Computed values

With r2SCAN, we obtain for tetragonal Pt6GaGe [I-42m, no. 121] a calculated band gap of 0.00 eV.
Calculations on cubic La6Al2O [Fm-3m, no. 225] (uniaxial ε_[110] = +1.5%, ε_⊥ = 0) with HISS yield a calculated band gap of 0.00 eV.
Calculations on monoclinic ZnNbN [Cm, no. 8] with r2SCAN yield a calculated band gap of 0.00 eV.
Calculations on orthorhombic Sr2ZnPdO5 [Cmc21, no. 36] with HSE06 yield a calculated band gap of 1.92 eV.
Calculations on Y3TaO7 [C2221] with DD-RSH-CAM with spin-orbit coupling yield a calculated band gap of 6.46 eV.
Calculations on trigonal Ag2HPO4 (disilver hydrogen phosphate) [P3112, no. 151] with r2SCAN yield a calculated band gap of 1.75 eV.
Calculations on Mg2Al3GaO8 [Cm] with DD-r²SCANH+SOC yield a calculated band gap of 8.14 eV.
Calculations on Tl2TeI6 [P21/c] (on the r2SCAN+rVV10 structure) with HSE06 with spin-orbit coupling yield a calculated band gap of 1.82 eV. Experiment gives it an optical gap of 1.47 eV (optical).
With GW (G0W0 from r²SCAN), we obtain for rhombohedral NaYS2 (sodium yttrium sulfide) [R-3m, no. 166] a calculated band gap of 4.02 eV. Experiment gives NaYS2 (R-3m) a band gap of 4.01 eV (doped, band edge in photoluminescence excitation).
With HSE06, we obtain for Cu2FeGeSe4 [I-42m] a calculated band gap of 1.07 eV.
Calculations on hexagonal Hf3Ti2TaN6 [P-6m2, no. 187] with r2SCAN yield a calculated band gap of 0.00 eV.
Calculations on wulfenite (lead molybdenum oxide) (P = 6 GPa) with B3LYP yield a calculated band gap of 4.04 eV.
With HSE06, we obtain for rhombohedral Cr3TaS8 [R-3m, no. 166] a calculated band gap of 0.00 eV.
Calculations on cubic LiCu3MnTe4 [P-43m, no. 215] with HSE06 yield a calculated band gap of 0.00 eV.
Calculations on monoclinic Na3Dy2YTe6 [C2/m, no. 12] with r²SCAN+rVV10 (remark: 4f levels left out) yield a calculated band gap of 1.45 eV.
With HSE06, we obtain for tetragonal ZnIn2SnAs4 [I-42m, no. 121] a calculated band gap of 0.56 eV.